Ta3Al on top of a-Al2O3 by DFT (r2SCAN) (remark: a learned potential made the glass; this method failed a lab check: effective work function on HfO₂) => metal gate effective work function 3.729 eV
Bi2Mg4O9 (space group P-3c1) by Boltzmann equation in r2SCAN => relative coherence contribution to the lattice thermal conductivity at 300 K (BTE, r2SCAN) 5.00 %, lattice thermal conductivity anisotropy ratio κ_max/κ_min at 300 K (BTE, r2SCAN) 1.21, minimum over directions of the r2SCAN lattice thermal conductivity (LTC) at 300 K 7.50 W/mK, average relative linewidth ⟨Γ/ω⟩ at 300 K from the r2SCAN phonon Boltzmann equation 1.30 %, r2SCAN BTE lattice thermal conductivity at 300 K, averaged over x, y and z 8.02 W/mK
AgOCN (silver isocyanate) (space group P21/m) by r2SCAN+rVV10 (remark: without LO-TO splitting) => highest Γ-point phonon frequency 2237 cm-1; vs experiment: highest zone-centre phonon = 2152 cm⁻¹ (powder, FT-IR absorption)
La2ScAu2 (space group P4/mbm) by DFT (r2SCAN) => nearest-neighbour bond length d(La–Au) 3.04 angstrom, nearest-neighbour bond length d(Sc–Au) 3.20 angstrom
VCuSi2 (space group I4/mmm) by DFT (r2SCAN) => atomic volume 12 A^3/atom
double perovskite La2MgPtO6, point defect Ca_La by r2SCAN with HSE06 band edges (remark: further charges may be stable) => (0/-) CTL above the VBM 0.59 eV, (0/-) CTL below the CBM 3.31 eV
LiSbF6 (space group R-3), interstitial Li by r2SCAN with HSE06 band edges (remark: further charges may be stable) => unpaired electron count at charge +1 0.00, unpaired electron count at charge 0 1
α-strontium pyrovanadate (space group P-1), valence-band holes by r2SCAN+SOC (remark: The holes are so heavy that they may hop rather than move in bands, which the calculation assumes) => thermopower S with 1e+18 carriers/cm³ at 900 K 859 uV/K, thermopower S with 1e+19 carriers/cm³ at 900 K 660 uV/K, thermopower S with 1e+20 carriers/cm³ at 900 K 462 uV/K, thermopower S with 1e+21 carriers/cm³ at 900 K 263 uV/K
KMnVCl6 (space group P312) by hybrid DFT (HSE06) => computed energy gap 2.5 eV
Cu3Au-type HfIr3, (111) surface plane, HfIr3 termination above HfIr3 by DFT (r2SCAN) => isotropic surface stress f (tensile positive) 2.5 N/m
Pd3Al2 (space group I4/mmm) by DFT (r2SCAN) => nearest-neighbour bond length d(Pd–Al) 2.53 angstrom
C9H11ClCuN6 (space group Pmn21) by r2SCAN+rVV10 => H 1s orbital occupancy per atom 0.7, occupied H 1s band centre relative to the VBM -7.26 eV, Cl 3p orbital occupancy per atom 5.7, occupied Cl 3p band centre relative to the VBM -1.89 eV
SrLa2GaN (space group P4/mmm) by r2SCAN+rVV10 => La quadrupolar coupling constant C_Q (absolute value) 149 MHz, highest-frequency La NQR line 31.8 MHz, principal EFG component V_zz at the Ga site 1.52 ×10²¹ V/m², electric field gradient asymmetry η at the gallium nucleus 0.00, Ga quadrupolar coupling constant C_Q (absolute value) 6.27 MHz, highest-frequency Ga NQR line 3.13 MHz
RbOsCl2F6 (space group Pmmn), 189Os Mössbauer spectrum by r2SCAN+rVV10 => isomer shift δ at the Os site referred to the iridium-189 source 0.20 mm/s
Pt3Ge (space group Cmcm) by DFT (r2SCAN) => nearest-neighbour bond length d(Pt–Ge) 2.36 angstrom
La2TaIr3Si4 (space group P-4m2) by DFT (r2SCAN) => real part ε_1 of the complex permittivity for 633 nm light 1.1, imaginary part of the dielectric function at 633 nm 17
Ti2Au5As2 (space group P21/m) by r2SCAN+rVV10 => magnetic moment per atom 0.0 μB/atom
SnGeSi2 (space group I-42d), holes by HSE06+SOC => (PF/τ)_max (300 K) 7.5 ×10¹⁰ W/(m K² s), (PF/τ)_max (600 K) 28 ×10¹⁰ W/(m K² s), (PF/τ)_max (900 K) 57 ×10¹⁰ W/(m K² s)
Rh5Ga2As (space group Pbam), (201) surface by the study of adsorption in HSE06+D4 (starting from r2SCAN's structures) => H adsorption energy (HSE06+D4) -0.91 eV, CO adsorption energy (HSE06+D4) -2.32 eV, difference in adsorption energies (H minus CO) at the HSE06-D4 level 1.41 eV
monoclinic zirconium oxide (space group P21/c), Si_Zr-F_i by PBE0 (remark: Si_Zr–F_i(+1) can rearrange into a lower defect; Si_Zr–F_i can rearrange into a lower defect; the host may rearrange around Si_Zr–F_i(+1); the host may rearrange around Si_Zr–F_i(+2)) => (2+/+) CTL above the VBM 0.81 eV
K4Ce3PuSe8 (space group R-3m) by r2SCAN+rVV10 shifted to the HSE06 gap => n_⊥c (λ = 589 nm) 2.20, index of refraction along c at a wavelength of 589 nm 2.05
ordered ZnGe0.5Si0.5N2 (space group I-42m), valence-band holes by r2SCAN+SOC => thermopower S with 1e+18 carriers/cm³ at 900 K 805 uV/K, thermopower S with 1e+19 carriers/cm³ at 900 K 607 uV/K, thermopower S with 1e+20 carriers/cm³ at 900 K 409 uV/K, thermopower S with 1e+21 carriers/cm³ at 900 K 218 uV/K
PuHfF7 (space group P21) by r2SCAN+U => principal EFG component V_zz at the Hf site 3.22 ×10²¹ V/m², electric field gradient asymmetry η at the hafnium nucleus 0.71, Hf quadrupolar coupling constant C_Q (absolute value) 263 MHz, highest-frequency Hf NQR line 53.3 MHz
K2Se2O7 (space group C2/c) by DFT (r2SCAN) => dominant Raman mode frequency 901 cm-1, percentage share of the strongest Raman line in the spectrum's area 31, Raman efficiency (strongest line) 150 ×10⁻⁹ per cm per sr, Raman efficiency (total) 480 ×10⁻⁹ per cm per sr, isotropic average of the electronic dielectric tensor 2.50
AlSnSbO6 (space group P-31c), at 600 kelvin by DFT (r2SCAN) => frequency below which phonons contribute 50% of κ_L 97 cm-1, frequency below which phonons contribute 90% of κ_L 267 cm-1
Sr3InCrO6 (space group R-3c), point defect V_O[0], O-rich regime by r2SCAN+U => energy of formation 5.3 eV
Ca2NiRhO6 (space group C2/m) by r2SCAN+U => nearest-neighbour bond length d(Rh–O) 1.92 angstrom, nearest-neighbour bond length d(Ni–O) 2.00 angstrom, nearest-neighbour bond length d(Ca–O) 2.29 angstrom
bixbyite In2O3 (space group Ia-3), C on O's site next to Zr on In's site by hybrid DFT (HSE06) (remark: C_O–Zr_In(+7) may not be converged) => net magnetic moment of the defect with charge +7 0 μ_B
Fe2Ti2O7 (space group C2/m) by r2SCAN+U => ρ_calc 3.92 g/cm3, energy above the convex hull of competing phases 91 meV atom⁻¹
Be3HgTe4 (space group P-43m) by PET-OMAD-S (machine-learned potential) (remark: without LO-TO splitting) => highest Γ-point phonon frequency 466 cm-1
Cs8Ga11Cl (space group R-3c) by DFT (r2SCAN) => modulus of elasticity in shear 9.0 GPa, elastic modulus 22.2 GPa, Poisson ratio (ν) 0.23, ρ_calc 4.21 g/cm3, bulk modulus 13.7 GPa, universal anisotropy index A^U 0.13
Au7P10I (space group P-31m), valence-band holes by r2SCAN+SOC (remark: The undoped crystal's own electrons and holes change the coefficient by 10 μV/K or more up to 10¹⁸ per cm³ at 600 K and up to 10¹⁹ at 900 K, and the second set's often at heavier doping and lower temperature too. Those values, of which some even have their sign reversed, hang on the gap, and on giving electrons and holes the same relaxation time. r2SCAN usually makes a gap too narrow. HSE06 gives these bands a gap of 0.83 eV) => thermopower S with 1e+18 carriers/cm³ at 900 K -125 uV/K, thermopower S with 1e+19 carriers/cm³ at 900 K 221 uV/K, thermopower S with 1e+20 carriers/cm³ at 900 K 308 uV/K, thermopower S with 1e+21 carriers/cm³ at 900 K 116 uV/K